Calculated properties

## Ba2Ag5Zn5 in Amm2
r2SCAN results
cell volume per atom: 21.5 Å³/atom

## TiAl3-type Ga3Ta, (001) in-plane biaxial strain of +2.4%
PBEsol+SOC results
average DOS within approximately ±0.2 eV of the Fermi level: 0.229 states/eV per atom
Fermi velocity averaged over the Fermi surface: 3.415 10⁵ m/s

## hcp hafnium metal
PET-OMAD-S (machine-learned potential) results
remark: without LO-TO splitting
highest phonon wavenumber at q = 0 (without LO–TO splitting): 115 1/cm

## tetragonal F4MoSr in I4/mcm
r²SCAN+U results
remark: the magnetic order is undecided
net spin moment: 0.67 Bohr magnetons per atom

## monoclinic IrO4V in P2/c
r2SCAN results
net spin moment: 0.01 Bohr magnetons per atom

## Tl-doped SnO (10^18.3 cm⁻³) grown at 610 °C with an anion share of 1
HSE (33% exact exchange) defect energies in mass action results
log10 of the free hole concentration p in cm⁻³: 18.23
base-10 logarithm of the compensating charge per cubic centimeter: 14.12
base-10 logarithm of the equilibrium solubility in cm⁻³: 19.22
chemical-potential supersaturation: -0.211 eV

## tetragonal Ca2OSn2Y2 in I4/mmm
r²SCAN+rVV10 results
mass density: 4.95 g/cm3
cohesive energy (E_coh): 4.81 eV atom⁻¹
total density of states (TDOS) at EF: 0.056 per eV per atom

## YbNiSiF in P4/nmm
r2SCAN results
cell volume per atom: 14.9 Å³/atom

## triclinic Fe2Hf3O13Ta2 in P1
PBE results
mass density: 7.44 g/cm3
energy above the lowest-energy combination of other phases: 77 meV/atom
cohesive energy (E_coh): 6.99 eV atom⁻¹

## orthorhombic F11LaZr2 in Ibam
PBE0 results
calculated smallest valence-to-conduction band separation at the same k-point: 9.15 eV
mass density: 3.99 g/cm3
energy above the lowest-energy combination of other phases: -12 meV/atom

## hexagonal CsO3RbTe in P6_3
PBE results
cell volume per atom: 26.0 Å³/atom

## luzonite AsCu3S4
PET-MAD-S 1.6 (machine-learned potential) results
lowest Γ-point phonon frequency excluding acoustic modes (imaginary reported as negative): 78.66 1/cm

## cubic Ga4NP3 in P-43m
r²SCAN+D4 results
alloy formation enthalpy from the F-43m parent compounds GaP and GaN: 166.3 meV/atom

## cubic Rb3S4Ta in I-43m
HSEsol results
calculated smallest valence-to-conduction band separation at the same k-point: 3.52 eV
mass density: 3.68 g/cm3
energy above the lowest-energy combination of other phases: 52 meV/atom

## cubic AsBaRh in P2_13
r2SCAN results
formation enthalpy: -1.03 eV atom⁻¹

## hexagonal indium(II) telluride in P6_3/mmc, two-dimensional crystal, thickness of 3 layers
PBE+D3 results
energy of cleavage: 0.26 J m-2

## rhombohedral Li2NbO6Sb in R3
PBE0@PBE results
calculated bandgap: 5.38 eV

## orthorhombic LaPdSn in Imm2
r2SCAN results
mass density: 8.11 g/cm3
cohesive energy (E_coh): 4.74 eV atom⁻¹
total density of states (TDOS) at EF: 0.47 per eV per atom

## orthorhombic AcPtS3Y in Cmcm
r2SCAN results
mass density: 7.64 g/cm3
energy above the lowest-energy combination of other phases: 137 meV/atom
cohesive energy (E_coh): 5.64 eV atom⁻¹

## α-titanium nitride bromide
r²SCAN with independent particles and rev-vdW-DF2's gap, where absorption reaches 1 per μm results
threshold energy hν for an absorption coefficient of 1 per micron: 0.58 eV

## NaAu in Fd-3m
r2SCAN results
calculated bandgap: 0.00 eV

## Pt5AlSb in P4/mmm
r2SCAN results
formation enthalpy: -0.46 eV atom⁻¹

## tetragonal tantalum trialuminide in P4/mmm
r2SCAN results
cell volume per atom: 16.4 Å³/atom
experiment: TaAl3 (I4/mmm): volume = 15.75 Å³/atom (293 K, diffraction)

## rock-salt BaS in Fm-3m, +1% biaxial strain in the (001) plane, other dimensions held
r²SCAN+D3(BJ) results
calculated direct gap Eg,dir: 2.651 eV
experiment: unstrained BaS (NaCl type, Fm-3m): smallest direct gap = 3.94 eV (single crystal, 2 K, direct gap at X point)

## beta-cadmium monouranate
HSE06 results
calculated smallest valence-to-conduction band separation at the same k-point: 3.92 eV

## SrZnSi in P63/mmc
r²SCAN+rVV10 results
mass density: 4.26 g/cm3
energy above the lowest-energy combination of other phases: -57 meV/atom
cohesive energy (E_coh): 3.34 eV atom⁻¹
total density of states (TDOS) at EF: 0.17 per eV per atom
experiment: density = 4.13 g/cm³ (Ni2In type, direct density measurement)

## t-zirconium(IV) oxide, uniaxial strain ∥ [110]: +3.6%
r2SCAN results
calculated bandgap: 4.29 eV
experiment: unstrained ZrO2 (tetragonal, P42/nmc): band gap = 5.8 eV

## trigonal BiBrSrTe2 in P3m1
HSE06+D3 results
calculated smallest valence-to-conduction band separation at the same k-point: 2.01 eV
mass density: 6.11 g/cm3
energy above the lowest-energy combination of other phases: 70 meV/atom

## rocksalt hafnium(IV) carbide in Fm-3m, +1% biaxial strain in (110), no Poisson relaxation
PBEsol results
average nearest-neighbour interatomic distance: 2.315 angstrom
shortest C nearest-neighbour distance: 2.315 angstrom
maximum first-shell bond length around carbon: 2.327 angstrom

## SiO2: α-quartz with 1 N, 2 Na and 2 H added, and 1 O removed, in charge state +1, structure 96d1e5
PBEsol results
energy change from the start: 0.22 eV

## cubic CoO6Sr2Ti in Fm-3m
r²SCAN+U results
remark: the magnetic order is undecided
net spin moment: 0.10 Bohr magnetons per atom

## tetragonal BaLu2O5Zn in P4mm
r²SCANh results
net spin moment: 0.00 Bohr magnetons per atom